Simulation summary

compound & symmetry & case & method & remark & result & experimental value \\
\hline
C13H15NO6 & P-1 & - & r²SCAN+rVV10 & - & electric field gradient V_zz at N 2.66 ×10²¹ V/m²; (V_xx − V_yy)/V_zz at the N site 0.38; abs(C_Q) for N 1.32 MHz; frequency of the uppermost N NQR line 1.11 MHz & - \\
Pt3Zn3Ga & R-3m & - & r²SCAN & - & Pt 5d projected DOS at the Fermi level (states/eV per Pt atom) 0.20; Zn 3d projected DOS at the Fermi level (states/eV per Zn atom) 0.005; Ga 4s projected DOS at the Fermi level (states/eV per Ga atom) 0.071; Ga 4p projected DOS at the Fermi level (states/eV per Ga atom) 0.33 & - \\
Na3Ce3SnS8 & R-3m & - & r²SCAN+rVV10 & - & density of states at the Fermi level 0.65 per eV per atom & - \\
Cu4(NH3)(CN2)2 & P63mc & - & r²SCAN shifted to the HSE06 gap & - & n(0) 2.27; high-frequency relative permittivity 5.15; real part of the complex refractive index at 589 nm 2.43; zero-frequency electronic birefringence Δn(0) 0.237; birefringence at a wavelength of 589 nm 0.203; ν_d 9.3 & - \\
MoPt3 & I4/mmm & - & HSE & without LO-TO splitting & highest phonon wavenumber at q = 0 (without LO–TO splitting) 190 cm^-1 & - \\
Y3O4Br & Cmcm & Tb atom occupying an Y lattice site, site 8f at 0 0.31 0.6, in the growth that favours it most & r²SCAN with HSE06 band edges & - & formation energy for E_F in the middle of the band gap 0.07 eV & - \\
SrAlB3O6F2 & P2_1/c & - & r²SCAN & - & effective mass of holes in the b direction 19 m0; hole effective mass at 14° from the normal to the bc plane 30 m0 & - \\
Ca4GdO(BO3)3 & Cm & - & B3LYP & - & unit-cell parameter a 8.144 Å; b lattice parameter 16.168 Å; unit-cell edge length c 3.581 Å; angle β between lattice vectors a and c 101.29 deg & a = 8.105, b = 16.032, c = 3.56 Å (295 K, powder XRD, on the paper's own axes) \\
WN/6H-SiC(000-1) interface & - & - & r²SCAN with HSE06 band edges & this method failed its lab check & electron injection barrier 0.28 eV; hole injection barrier 2.62 eV & WN on SiC (4H): Schottky barrier for electrons 0.91 eV (n-type, before anneal) \\
Au3NbTe2Se2 & Cmm2 & - & r²SCAN + spin-orbit coupling & The undoped crystal's own electrons and holes change the coefficient by 10 μV/K or more up to 10¹⁸ per cm³ at 900 K, and the second set's often at heavier doping and lower temperature too. Those values hang on the gap, and on giving electrons and holes the same relaxation time. r2SCAN usually makes a gap too narrow. HSE06 gives these bands a gap of 1.46 eV & intrinsic Seebeck coefficient at 600 K with DOS scattering 710 μV K⁻¹; intrinsic Seebeck coefficient at 900 K with DOS scattering 517 μV K⁻¹ & - \\
hawleyite (CdS) & - & (100) surface plane, top layer half a layer of Cd, then S & r²SCAN & - & directionally averaged tensile surface stress -0.2 N/m & - \\
TaTe4I & P-1 & - & r²SCAN+rVV10 & - & nearest-neighbour Te–Te distance 2.81 Å; shortest Ta–Te bond length 2.85 Å; shortest Te–I bond length 3.16 Å & - \\
Na2PdBr6 & R-3 & on the lattice of Na2PdCl6 & HSE06+D3(BJ) & - & calculated energy band gap 1.52 eV & - \\
Cs3K2HgF9 & P-3m1 & - & r²SCAN & - & E_above_hull 18 meV/atom; crystal binding energy relative to isolated atoms 3.16 eV per atom; density 4.36 g/cm3; ΔE_f with SOC -2.363 eV per atom & - \\
NbSe2Cl2 & P-1 & O atom occupying a Cl lattice site, site 2i at 0.16 0.99 0.78, in the growth that favours it most & r²SCAN+rVV10 with HSE06 band edges & - & E_f(q = 0, E_F = E_VBM) 1.42 eV; E_f(q = -1, E_F = E_VBM) 2.71 eV & - \\
Rh2SbO6 & P4_2/mnm & - & r²SCAN & - & shear modulus 99.3 GPa; Young modulus 262 GPa; Poisson ratio 0.32; density 7.19 g/cm3; bulk modulus 239 GPa; universal anisotropy index A^U 3.0 & - \\